First-principles data

GLLB-SC predicts that beta-lithium orthotantalate (C2/c, No. 15) has a computed band gap of 7.44 eV. When it is measured, the smallest direct gap is 4.85 eV (diffuse reflectance).

r2SCAN with spin–orbit coupling predicts that electrons in the conduction band of KIn<sub>3</sub>Cr<sub>2</sub>O<sub>8</sub>(OH)<sub>6</sub> (R-3m, No. 166) (remark: The electrons are so heavy that they may hop rather than move in bands, which the calculation assumes) has a Seebeck coefficient at 900 K (doping 1e+18 per cm³) of -837 μV/K, a Seebeck coefficient at 900 K (doping 1e+19 per cm³) of -638 μV/K, a Seebeck coefficient at 900 K (doping 1e+20 per cm³) of -440 μV/K and a Seebeck coefficient at 900 K (doping 1e+21 per cm³) of -240 μV/K.

DFT-r2SCAN predicts that TlZnF6 (R-3) has a volume of 13.8 Å³ per atom.

DFT-HSE06 predicts that LiHoGe (P-62m, No. 189) (remark: 4f levels left out) has a computed band gap of 0.00 eV.

r2SCAN+rVV10 gives C<sub>16</sub>H<sub>12</sub>CoO<sub>6</sub> (P2<sub>1</sub>/c, No. 14) an electron mass (at 3° from [101]) of 1.0 m_e, an electron mass (along b) of 3.7 m_e and an electron mass (at 21° from [10−1]) of 16 m_e.

DFT-r2SCAN gives Sc<sub>2</sub>Zr<sub>3</sub>Si<sub>4</sub> (P2<sub>1</sub>/c, No. 14) a plasma frequency of 2.30 eV, a rms Fermi velocity of 2.57 ×10⁵ m/s, a resistivity times mean free path of 25.3 ×10⁻¹⁶ Ω m², a lowest plasma frequency of 2.20 eV, a highest plasma frequency of 2.40 eV and a resistivity times mean free path along best axis of 23.5 ×10⁻¹⁶ Ω m².

DFT-r2SCAN predicts that La<sub>2</sub>Zn<sub>2</sub>Ga (C2/m, No. 12) has a states at the Fermi level per eV per atom of its element (La 5d) of 1.06, a states at the Fermi level per eV per atom of its element (La 4f) of 0.11, a states at the Fermi level per eV per atom of its element (Zn 3d) of 0.012, a states at the Fermi level per eV per atom of its element (Ga 4s) of 0.022 and a states at the Fermi level per eV per atom of its element (Ga 4p) of 0.45.

DFT-r2SCAN predicts that Y8Zn2In (C2/m) has an interband ε2 (3 eV) of 11 and an interband ε2 (5 eV) of 5.1.

r2SCAN+rVV10 gives BiSbCl (C2/m, No. 12) an energy above hull of 27 meV/atom, a cohesive energy of 2.74 eV/atom, a density of 6.78 g/cm³ and a formation energy with spin-orbit coupling of -0.485 eV/atom.

r2SCAN+rVV10 with HSE06 band edges gives phosphorene monolayer in contact with ZrSiS (remark: this method failed a lab check: a barrier's change between two contacts, against spectra) an electron barrier of 0.84 eV and a hole barrier of 0.678 eV.

DFT-r2SCAN predicts that NaLi<sub>4</sub>ReO<sub>6</sub> (C2/m, No. 12) has a computed band gap of 2.72 eV.

DFT-r2SCAN predicts that LiBiAs2O7 (C2) has a formation energy of -1.52 eV per atom.

DFT-HSE06 predicts that ordered Cs<sub>0.375</sub>Rb<sub>0.625</sub>H (R-3m, No. 166) has a computed band gap of 3.19 eV.

vdW-DF-cx gives RhCo (R-3m, No. 166) a magnetic moment of 1.00 μB per atom.

DFT-r2SCAN gives FeNiAl<sub>2</sub> (P4/mmm, No. 123) a density of 6.043 g/cm³, a mean distance to the nearest neighbour of 2.452 Å, a lattice constant a of 2.874 Å, a lattice constant c of 5.605 Å and a mean distance from the Ni site to its 14 nearest neighbours of 2.652 Å.

r2SCAN+rVV10 shifted to the HSE06 gap gives C<sub>10</sub>H<sub>28</sub>Cl<sub>2</sub>N<sub>2</sub>O<sub>2</sub>S<sub>2</sub> (P-1, No. 2) an onset of direct absorption at 1 per μm of 6.21 eV, a computed onset above band gap of 0.09 eV, an onset of direct absorption at 10 per μm of 6.76 eV, a direct absorption at 589 nm of 0.00 per μm and an efficiency of an ideal solar cell 0.5 μm thick by direct absorption of 0.0 %.

r2SCAN+rVV10 gives glassy C<sub>43</sub>Si<sub>31</sub>H<sub>26</sub> (density 2.373 g/cm³) (remark: a learned potential made the glass; this method failed its lab check; its conductivities tend to be low) a Allen-Feldman thermal conductivity at 300 K of 1.03 W/(m K) and a thermal diffusivity at 300 K of 0.526 mm²/s.

DFT-r2SCAN predicts that CaGe (Cmcm) (+1.5% biaxial strain in the (001) plane) has a volume of 25.2 Å³ per atom.

DFT-PBEsol predicts that Zn<sub>2</sub>PAt (I-42d, No. 122) has a lowest optical phonon at the zone centre (negative if imaginary) of 45.39 cm⁻¹.

r2SCAN+rVV10 gives GeCl<sub>4</sub> (germanium tetrachloride) (P2<sub>1</sub>/c, No. 14) a distance to the next valence band of 0.00 eV.

DFT-PBEsol gives a neutral In vacancy (12-fold site) in YbCoIn5 (P4/mmm) (28-atom cell, from the pure elements) a formation energy of 1.39 eV.

DFT-HSE06 predicts that Zn vacancy in Zn5Te4S (Imm2) (site 2a at 0 0 0) (remark: further charges may be stable) has a transition level above valence band (-1/-2) of 0.55 eV and a transition level below conduction band (-1/-2) of 1.42 eV.

DFT-r2SCAN predicts that Ti<sub>4</sub>AsTe<sub>5</sub> (C2/m, No. 12) has an interband ε2 (0.5 eV) of 20, an interband ε2 (0.75 eV) of 25, an interband ε2 (1 eV) of 36, an interband ε2 (1.25 eV) of 26, an interband ε2 (1.5 eV) of 16 and an interband ε2 (2 eV) of 10.

DFT-r2SCAN predicts that Hf<sub>3</sub>Ni<sub>2</sub>Pd<sub>2</sub>As<sub>4</sub> (Pm, No. 6) has a volume of 16.8 Å³ per atom.